DFT results

Calculations on monoclinic Ni2(TeO3)Cl2 [P21/m] with Boltzmann equation in r²SCAN+U+rVV10 yield a wave-like tunneling fraction of the lattice thermal conductivity at room temperature from the Boltzmann transport equation with r2SCAN+U of 6.00 % and a mean relative phonon linewidth at room temperature (BTE, r2SCAN+U) of 2.10 %.
With rigid-ion Morse (force field), we obtain for orthorhombic BaCa2O3 [Immm] (remark: without LO-TO splitting) a highest optical phonon frequency at Γ of 564 1/cm.
With r²SCAN+rVV10, we obtain for Fr2PCl5 [I4mm] an E above hull of 34 meV/atom, a D_calc of 3.96 g cm⁻³ and a formation enthalpy with spin-orbit coupling of -1.547 eV/atom.
With r²SCAN+rVV10, we obtain for hexagonal Ti2Sn [P63/mmc] a shear modulus of elasticity of 68 GPa and an E-modulus of 172 GPa.
Calculations on orthorhombic Co3Pd3Pt2 [Cmmm] with DFT-r2SCAN yield a 3d-projected electron count per Co site in the occupied bands of 7.6, a centroid of the occupied Co 3d PDOS (E_F = 0) of -2.80 eV, a 4d-projected electron count per Pd site in the occupied bands of 9.3, a centroid of the occupied Pd 4d PDOS (E_F = 0) of -3.16 eV, a 5d-projected electron count per Pt site in the occupied bands of 9.0 and a centroid of the occupied Pt 5d PDOS (E_F = 0) of -3.49 eV.
With DFT-r2SCAN, we obtain for SrMgRhSn2 [P4/nmm] a principal component of the electric field gradient at the strontium site of 3.67 ×10²¹ V/m², a Sr quadrupolar asymmetry parameter η_Q of 0.00, a magnitude of e²qQ/h at the Sr site of 27.1 MHz, a max. NQR freq. (Sr) of 4.52 MHz, a principal component of the electric field gradient at the magnesium site of -0.48 ×10²¹ V/m² and a Mg quadrupolar asymmetry parameter η_Q of 0.00.
With DFT-r2SCAN, we obtain for orthorhombic CaPdGe [Pnma] an unscreened intraband plasma energy of 3.99 eV, a minimum Drude plasma frequency over polarization directions of 3.35 eV, a first (lowest) plasmon energy of 2.26 eV, a width of the transparent region above the plasmon frequency of 0.00 eV, a LSPR quality factor −ε′/ε″ (λ = 633 nm) of 0.52 and an opaque-surface solar absorptance α_sol of 41 %.
With optB88-vdW, we obtain for tetragonal MgAg2SiSe4 [I-42m] an enthalpy of formation of -0.47 eV/atom.
With DFT-PBEsol, we obtain for rhombohedral AgNaSn2Cl6 [R3] a min. optical phonon freq. at Γ (imag. as negative) of 39.77 1/cm.
With PET-OMATPES (a learned potential that was trained on r²SCAN), at its own relaxed structure and not DFT's, we obtain for smithsonite (zinc carbonate) a volume of 9.3 A^3/atom. When ZnCO3 (R-3c) is measured, the volume is 9.39 Å³/atom (diffraction).
Calculations on the (11-20) face of rhombohedral AuInO2 [R-3m] (top layer AuInO2, then AuInO2, from the bulk band edges) with DFT-HSE06 yield a surface electron affinity χ of 3.98 eV.
With DFT-r2SCAN, we obtain for tetragonal CsNi4P3 [P4/mmm] a D_calc of 5.62 g cm⁻³, a decomposition energy (negative if stable) of 47 meV/atom, a crystal binding energy relative to isolated atoms of 4.21 eV/atom and a DOS(E_F) of 0.60 per eV per atom.
With r²SCAN with HSE06 band edges, we obtain for Cu on Zn's site in Li2ZnSnSe4 [Pc] a N_unpaired (q = 0) of 1 and a N_unpaired (q = -1) of 0.00.
Calculations on monoclinic Rb3TlZn6O8 [P21] with DFT-r2SCAN yield a volume of 15.6 A^3/atom.
With r²SCAN+U and HSE06, we obtain for tetragonal AlVSbO6 [P42nm] a k²_max (thickness-shear mode) of 0.1 %, a maximum effective transverse piezoelectric coefficient e_31,f of 0.29 C/m2 and a maximum energy harvesting figure of merit of 0.46 GPa.
With r²SCAN+rVV10, we obtain for tetragonal ordered CdTe0.5Se0.5 [P-4m2] an enthalpy of formation of -0.61 eV/atom.
Calculations on YZrIn [I4mm] with N12 yield a volume of 24.9 A^3/atom.
Calculations on orthorhombic CeSi (cerium monosilicide) [Cmcm] with DFT-r2SCAN yield a bulk modulus B_0 of 65 GPa.
With r²SCAN+rVV10, we obtain for TlIn2UTe4 [P2/m] a magnetic moment per atom of 0.00 μB per atom.
With r²SCAN with hybrid band edges, we obtain for the interface between amorphous Al0.8Be0.2O1.4 and gallium nitride (remark: a learned potential made the glass; this method failed a lab check: barrier for electrons) a conduction-band offset ΔE_c (barrier for electrons) of 2.813 eV.
Calculations on a Mo3B2(110) [P4/mbm]/gallium phosphate (0001) [P3121] stack with r²SCAN+rVV10 (remark: this method failed a lab check: work of separation) yield a work of separation (WoS) of 2.57 J m⁻².
With r²SCAN+rVV10, we obtain for KTi2Se4 [P2/m] a saturation magnetic polarisation J_s of 0.064 T and a spin polarization at E_F of 96 %.
With DFT-r2SCAN, we obtain for tetragonal Mg3Pt12Ga [P4/mmm] a shortest Pt–Ga bond length of 2.76 Å, a Pt–Pt nearest-neighbor distance of 2.76 Å and a shortest Mg–Pt bond length of 2.77 Å.
With DFT-r2SCAN, we obtain for hexagonal Sc3Ni2CuAl3 [P-62m] a ⟨q_Bader⟩(Sc) of 1.52 e, a ⟨q_Bader⟩(Ni) of -1.90 e, a ⟨q_Bader⟩(Cu) of -2.59 e and a ⟨q_Bader⟩(Al) of 0.61 e.